Calculated properties

DFT (r2SCAN) run on B2 VMn finished: convex hull distance ΔE_hull = 0.0 meV per atom, E_coh = 4.17 eV atom⁻¹, total DOS at the Fermi energy = 0.62 per eV per atom, Sommerfeld parameter γ from the bare DOS at EF = 2.94 mJ/(mol K²), mass density = 6.68 g cm⁻³
DFT (r2SCAN) run on Ba2ZnGa3 (space group Cm) finished: convex hull distance ΔE_hull = 41 meV per atom, E_coh = 2.80 eV atom⁻¹, total DOS at the Fermi energy = 0.51 per eV per atom, Sommerfeld parameter γ from the bare DOS at EF = 7.26 mJ/(mol K²), mass density = 5.89 g cm⁻³
DFT (r2SCAN) run on Ta4GeC2 (space group Cmcm) finished: convex hull distance ΔE_hull = 61 meV per atom, E_coh = 7.83 eV atom⁻¹, total DOS at the Fermi energy = 0.34 per eV per atom, Sommerfeld parameter γ from the bare DOS at EF = 5.67 mJ/(mol K²), mass density = 14.2 g cm⁻³, SOC-corrected formation energy = -0.555 eV atom⁻¹
DFT (r2SCAN) run on Ag2Zn5Ga5 (space group C2/m) finished: convex hull distance ΔE_hull = 105 meV per atom, E_coh = 2.19 eV atom⁻¹, total DOS at the Fermi energy = 0.31 per eV per atom, Sommerfeld parameter γ from the bare DOS at EF = 8.9 mJ/(mol K²), mass density = 7.37 g cm⁻³
DFT (r2SCAN) run on LaNiC2 (space group Cc) finished: convex hull distance ΔE_hull = 15 meV per atom, E_coh = 6.28 eV atom⁻¹, total DOS at the Fermi energy = 0.41 per eV per atom, Sommerfeld parameter γ from the bare DOS at EF = 3.84 mJ/(mol K²), mass density = 6.69 g cm⁻³ [experiment: LaNiC2 (Amm2): Sommerfeld coefficient = 7.72 mJ/(mol K²) (from 3.5 to 20 K, from the heat capacity, on a polycrystal)]
DFT (r2SCAN) run on Au3In2 (space group P-3m1) finished: convex hull distance ΔE_hull = 7 meV per atom, E_coh = 3.23 eV atom⁻¹, total DOS at the Fermi energy = 0.26 per eV per atom, Sommerfeld parameter γ from the bare DOS at EF = 3.10 mJ/(mol K²), mass density = 12.85 g cm⁻³, SOC-corrected formation energy = -0.223 eV atom⁻¹
DFT (r2SCAN) run on TaCuZnGa (space group Pmmm) finished: convex hull distance ΔE_hull = 84 meV per atom, E_coh = 4.19 eV atom⁻¹, total DOS at the Fermi energy = 0.31 per eV per atom, Sommerfeld parameter γ from the bare DOS at EF = 2.92 mJ/(mol K²), mass density = 10.95 g cm⁻³, SOC-corrected formation energy = -0.143 eV atom⁻¹
DFT (r2SCAN) run on Hf4TiN5 (space group R-3m) finished: convex hull distance ΔE_hull = 44 meV per atom, E_coh = 7.29 eV atom⁻¹, total DOS at the Fermi energy = 0.33 per eV per atom, Sommerfeld parameter γ from the bare DOS at EF = 7.9 mJ/(mol K²), mass density = 12.33 g cm⁻³, SOC-corrected formation energy = -1.875 eV atom⁻¹
DFT (r2SCAN) run on Ca2Mg5Zn2Al (space group P4/mbm) finished: convex hull distance ΔE_hull = 84 meV per atom, E_coh = 2.02 eV atom⁻¹, total DOS at the Fermi energy = 0.47 per eV per atom, Sommerfeld parameter γ from the bare DOS at EF = 11.1 mJ/(mol K²), mass density = 2.59 g cm⁻³
DFT (r2SCAN) run on Pd2In (space group C2/m) finished: convex hull distance ΔE_hull = 0.0 meV per atom, E_coh = 4.09 eV atom⁻¹, total DOS at the Fermi energy = 0.26 per eV per atom, Sommerfeld parameter γ from the bare DOS at EF = 1.86 mJ/(mol K²), mass density = 11 g cm⁻³
DFT (r2SCAN) run on HfTiAuN (space group Cmcm) finished: convex hull distance ΔE_hull = 0.0 meV per atom, E_coh = 6.13 eV atom⁻¹, total DOS at the Fermi energy = 0.28 per eV per atom, Sommerfeld parameter γ from the bare DOS at EF = 2.68 mJ/(mol K²), mass density = 12.64 g cm⁻³, SOC-corrected formation energy = -1.337 eV atom⁻¹
r2SCAN+rVV10 run on Cs4NaCe3Se8 (space group R-3m) finished: convex hull distance ΔE_hull = 17 meV per atom, E_coh = 4.21 eV atom⁻¹, total DOS at the Fermi energy = 0.93 per eV per atom, Sommerfeld parameter γ from the bare DOS at EF = 34.9 mJ/(mol K²), mass density = 4.96 g cm⁻³
DFT (r2SCAN) run on VPd4Ag (space group Pmmm) finished: convex hull distance ΔE_hull = 31 meV per atom, E_coh = 4.17 eV atom⁻¹, total DOS at the Fermi energy = 0.61 per eV per atom, Sommerfeld parameter γ from the bare DOS at EF = 8.58 mJ/(mol K²), mass density = 10.76 g cm⁻³
DFT (r2SCAN) run on V13Mn2 (space group P-1) finished: convex hull distance ΔE_hull = 14 meV per atom, E_coh = 4.52 eV atom⁻¹, total DOS at the Fermi energy = 1.14 per eV per atom, Sommerfeld parameter γ from the bare DOS at EF = 40.4 mJ/(mol K²), mass density = 6.65 g cm⁻³
DFT (r2SCAN) run on BaPdAuIn2 (space group P4/nmm) finished: convex hull distance ΔE_hull = 2 meV per atom, E_coh = 3.55 eV atom⁻¹, total DOS at the Fermi energy = 0.44 per eV per atom, Sommerfeld parameter γ from the bare DOS at EF = 5.25 mJ/(mol K²), mass density = 8.70 g cm⁻³, SOC-corrected formation energy = -0.684 eV atom⁻¹
DFT (r2SCAN) run on HfTa5C5 (space group C2/m) finished: convex hull distance ΔE_hull = 32 meV per atom, E_coh = 8.42 eV atom⁻¹, total DOS at the Fermi energy = 0.28 per eV per atom, Sommerfeld parameter γ from the bare DOS at EF = 7.3 mJ/(mol K²), mass density = 14.22 g cm⁻³, SOC-corrected formation energy = -0.763 eV atom⁻¹
DFT (r2SCAN) run on TiTa4B6 (space group Cmmm) finished: convex hull distance ΔE_hull = 12 meV per atom, E_coh = 7.63 eV atom⁻¹, total DOS at the Fermi energy = 0.18 per eV per atom, Sommerfeld parameter γ from the bare DOS at EF = 4.7 mJ/(mol K²), mass density = 12.02 g cm⁻³, SOC-corrected formation energy = -0.939 eV atom⁻¹
DFT (r2SCAN) run on Y2Pd4SnGe3 (space group P-4m2) finished: convex hull distance ΔE_hull = 52 meV per atom, E_coh = 4.74 eV atom⁻¹, total DOS at the Fermi energy = 0.52 per eV per atom, Sommerfeld parameter γ from the bare DOS at EF = 12.2 mJ/(mol K²), mass density = 8.20 g cm⁻³, SOC-corrected formation energy = -0.782 eV atom⁻¹
r2SCAN+U run on BiMnO3 (space group Cc) finished: convex hull distance ΔE_hull = 28 meV per atom, total DOS at the Fermi energy = 0.07 per eV per atom, Sommerfeld parameter γ from the bare DOS at EF = 0.85 mJ/(mol K²), mass density = 8.34 g cm⁻³, SOC-corrected formation energy = -1.585 eV atom⁻¹ [experiment: BiMnO3 (perovskite): density = 8.43 g/cm³ (from unit-cell volume)]
DFT (r2SCAN) run on VPd5 (space group Cmmm) finished: convex hull distance ΔE_hull = 0.0 meV per atom, E_coh = 4.42 eV atom⁻¹, total DOS at the Fermi energy = 1.03 per eV per atom, Sommerfeld parameter γ from the bare DOS at EF = 14.58 mJ/(mol K²), mass density = 11 g cm⁻³
DFT (r2SCAN) run on Sc2Bi (space group I4/mmm) finished: convex hull distance ΔE_hull = 29 meV per atom, E_coh = 4.08 eV atom⁻¹, total DOS at the Fermi energy = 0.70 per eV per atom, Sommerfeld parameter γ from the bare DOS at EF = 4.98 mJ/(mol K²), mass density = 6.66 g cm⁻³, SOC-corrected formation energy = -0.598 eV atom⁻¹
DFT (r2SCAN) run on CaAg2Au (space group P21/c) finished: convex hull distance ΔE_hull = 43 meV per atom, E_coh = 3.20 eV atom⁻¹, total DOS at the Fermi energy = 0.32 per eV per atom, Sommerfeld parameter γ from the bare DOS at EF = 3.00 mJ/(mol K²), mass density = 8.91 g cm⁻³, SOC-corrected formation energy = -0.392 eV atom⁻¹
DFT (r2SCAN) run on La2Rh4P3 (space group I-4m2) finished: convex hull distance ΔE_hull = 9 meV per atom, E_coh = 5.66 eV atom⁻¹, total DOS at the Fermi energy = 0.28 per eV per atom, Sommerfeld parameter γ from the bare DOS at EF = 6.03 mJ/(mol K²), mass density = 8.05 g cm⁻³
DFT (r2SCAN) run on Sc3Mg3Co (space group Fd-3m) finished: convex hull distance ΔE_hull = 114 meV per atom, E_coh = 3.17 eV atom⁻¹, total DOS at the Fermi energy = 0.97 per eV per atom, Sommerfeld parameter γ from the bare DOS at EF = 16.03 mJ/(mol K²), mass density = 2.92 g cm⁻³
DFT (r2SCAN) run on HfZn3 (space group Pm-3m) finished: convex hull distance ΔE_hull = 26 meV per atom, E_coh = 2.91 eV atom⁻¹, total DOS at the Fermi energy = 0.57 per eV per atom, Sommerfeld parameter γ from the bare DOS at EF = 5.36 mJ/(mol K²), mass density = 9.74 g cm⁻³, SOC-corrected formation energy = -0.215 eV atom⁻¹
DFT (r2SCAN) run on SrCuSn (space group P-6m2) finished: convex hull distance ΔE_hull = 83 meV per atom, E_coh = 3.43 eV atom⁻¹, total DOS at the Fermi energy = 0.41 per eV per atom, Sommerfeld parameter γ from the bare DOS at EF = 2.91 mJ/(mol K²), mass density = 5.68 g cm⁻³, SOC-corrected formation energy = -0.449 eV atom⁻¹
DFT (r2SCAN) run on Ba2CaPt4Zn3 (space group P-4m2) finished: convex hull distance ΔE_hull = 77 meV per atom, E_coh = 4.06 eV atom⁻¹, total DOS at the Fermi energy = 0.44 per eV per atom, Sommerfeld parameter γ from the bare DOS at EF = 10.4 mJ/(mol K²), mass density = 9.71 g cm⁻³, SOC-corrected formation energy = -0.695 eV atom⁻¹
DFT (r2SCAN) run on Sc2Re3Si4 (space group P41212) finished: convex hull distance ΔE_hull = 0.0 meV per atom, E_coh = 6.15 eV atom⁻¹, total DOS at the Fermi energy = 0.25 per eV per atom, Sommerfeld parameter γ from the bare DOS at EF = 5.22 mJ/(mol K²), mass density = 9.37 g cm⁻³, SOC-corrected formation energy = -0.639 eV atom⁻¹
DFT (r2SCAN) run on Sc5SiO5 (space group C2/m) finished: convex hull distance ΔE_hull = 429 meV per atom, E_coh = 6.24 eV atom⁻¹, total DOS at the Fermi energy = 0.18 per eV per atom, Sommerfeld parameter γ from the bare DOS at EF = 4.6 mJ/(mol K²), mass density = 3.50 g cm⁻³
DFT (r2SCAN) run on Ca4InGeN2 (space group Amm2) finished: convex hull distance ΔE_hull = 60 meV per atom, E_coh = 3.84 eV atom⁻¹, total DOS at the Fermi energy = 0.21 per eV per atom, Sommerfeld parameter γ from the bare DOS at EF = 4.00 mJ/(mol K²), mass density = 3.77 g cm⁻³
DFT (r2SCAN) run on Sc3PdIn3Ge2 (space group P-62m) finished: convex hull distance ΔE_hull = 70 meV per atom, E_coh = 4.10 eV atom⁻¹, total DOS at the Fermi energy = 0.49 per eV per atom, Sommerfeld parameter γ from the bare DOS at EF = 10.53 mJ/(mol K²), mass density = 6.74 g cm⁻³
DFT (r2SCAN) run on Zr3Fe4Si4 (space group Immm) finished: convex hull distance ΔE_hull = 19 meV per atom, E_coh = 5.57 eV atom⁻¹, total DOS at the Fermi energy = 0.48 per eV per atom, Sommerfeld parameter γ from the bare DOS at EF = 12.5 mJ/(mol K²), mass density = 6.24 g cm⁻³